La3YSe4 in Cmmm | r2SCAN+rVV10 (remark: metallic, and in good metals electrons carry most of the heat) | ratio of bulk to shear moduli (K/G): 2.28 | longitudinal elastic wave velocity (vl): 4.43 km s⁻¹ | transverse speed of sound: 2.33 km s⁻¹ | average sound velocity: 2.61 km s⁻¹ | TD: 259 K | theoretical minimum κL: 0.56 W/m-K
NiCu3S4 in I-42m, no. 121 | r2SCAN meta-GGA (remark: metallic, and in good metals electrons carry most of the heat) | ratio of bulk to shear moduli (K/G): 4.45 | longitudinal elastic wave velocity (vl): 5.01 km s⁻¹ | transverse speed of sound: 2.08 km s⁻¹ | average sound velocity: 2.36 km s⁻¹ | TD: 272 K | theoretical minimum κL: 0.77 W/m-K
Ca10P6O24S in P-3, no. 147 | r2SCAN meta-GGA | ratio of bulk to shear moduli (K/G): 1.93 | longitudinal elastic wave velocity (vl): 6.94 km s⁻¹ | transverse speed of sound: 3.84 km s⁻¹ | average sound velocity: 4.28 km s⁻¹ | TD: 544 K | theoretical minimum κL: 1.5 W/m-K
PdRhSrP2 in I-4m2, no. 119 | r2SCAN meta-GGA (remark: metallic, and in good metals electrons carry most of the heat) | ratio of bulk to shear moduli (K/G): 3.31 | longitudinal elastic wave velocity (vl): 4.88 km s⁻¹ | transverse speed of sound: 2.26 km s⁻¹ | average sound velocity: 2.55 km s⁻¹ | TD: 295 K | theoretical minimum κL: 0.79 W/m-K
MgAsSe3 in R-3, no. 148 | r2SCAN+rVV10 | ratio of bulk to shear moduli (K/G): 1.54 | longitudinal elastic wave velocity (vl): 3.41 km s⁻¹ | transverse speed of sound: 2.01 km s⁻¹ | average sound velocity: 2.22 km s⁻¹ | TD: 227 K | theoretical minimum κL: 0.48 W/m-K
Co5Fe6Mn in Cmmm, no. 65 | r2SCAN meta-GGA (remark: metallic, and in good metals electrons carry most of the heat) | ratio of bulk to shear moduli (K/G): 1.79 | longitudinal elastic wave velocity (vl): 6.19 km s⁻¹ | transverse speed of sound: 3.50 km s⁻¹ | average sound velocity: 3.89 km s⁻¹ | TD: 512 K | theoretical minimum κL: 1.4 W/m-K
BaLa5Zn4 in P4/mmm | r2SCAN meta-GGA (remark: metallic, and in good metals electrons carry most of the heat) | ratio of bulk to shear moduli (K/G): 1.92 | longitudinal elastic wave velocity (vl): 2.92 km s⁻¹ | transverse speed of sound: 1.62 km s⁻¹ | average sound velocity: 1.80 km s⁻¹ | TD: 171 K | theoretical minimum κL: 0.35 W/m-K
W2ZrO8 in C2/m, no. 12 | r2SCAN+rVV10 | ratio of bulk to shear moduli (K/G): 1.07 | longitudinal elastic wave velocity (vl): 3.49 km s⁻¹ | transverse speed of sound: 2.25 km s⁻¹ | average sound velocity: 2.47 km s⁻¹ | TD: 303 K | theoretical minimum κL: 0.76 W/m-K; vs experiment: W2ZrO8 (P213): Debye temperature 311 K (calorimetric, low-temperature heat capacity)